Computed values

| compound | space group | system | theory | result | expt. |
|---|---|---|---|---|---|
| rhombohedral perovskite LaGaO3 | - | (0001) biaxial strain, ε = +2.4% | HSE06 | calculated smallest direct gap 5.007 eV | unstrained LaGaO3 (orthorhombic perovskite, Pnma): band gap 4.4 eV |
| cubic FrCdCl3 | Pm-3m, #221 | +0.75% [110]/[001] shear strain | DD-RSH-CAM | calculated smallest direct gap 5.142 eV | - |
| tetragonal Sr2GaNbO6 | I4/m, #87 | - | DD-RSH-CAM+SOC | calculated smallest direct gap 6.309 eV | band gap 3.8 eV (powder, diffuse reflectance) |
| rhombohedral Sr2AuAs | R3m, #160 | - | HSE06 | calculated smallest direct gap 0.931 eV; hole mass (harmonic mean over directions) 1.232 m_e | - |